Computed values

Ir₂RhAl₃ (Cmmm) (-1% biaxial strain in the (001) plane) was studied in DFT-PBEsol, where its volume equals 13 A^3/atom.
Within r²SCAN+rVV10, Rb4PdO2 (R-3m) is found to have a volume of 24 A^3/atom.
BaSr₃Ni (Pmn2₁) was studied in r²SCAN+rVV10, where its volume equals 45 A^3/atom.
SrZn₂Al (Pnma) was studied in DFT (r2SCAN), where its volume equals 22 A^3/atom.
BiSbSe3 (Pmn21) was studied in r²SCAN+D3(BJ), where its volume equals 28 A^3/atom.
Ba4SO3 (P-43m) was studied in DFT-PBEsol, where its volume equals 29 A^3/atom.
C₁₆H₁₂N₂S (P-1) was studied in r²SCAN+rVV10, where its volume equals 10 A^3/atom.
Ti2TaNb5 (I4/mmm) was studied in DFT (r2SCAN), where its volume equals 18 A^3/atom.
Within DFT-PBEsol, Zr₄N₂SbS (P-6m2) is found to have a volume of 16 A^3/atom.
PbZn₃Te₄ (P-43m) was studied in optB88-vdW, where its volume equals 35 A^3/atom.
chalcopyrite copper aluminum disulfide (-1% biaxial strain in the (110) plane) was studied in DFT-PBEsol, where its volume equals 18 A^3/atom. In the lab, unstrained CuAlS2 (I-42d) shows a volume of 18.57 Å³/atom (diffraction).
Within DFT (r2SCAN), KBe₄P₃ (P4/mmm) is found to have a volume of 16 A^3/atom.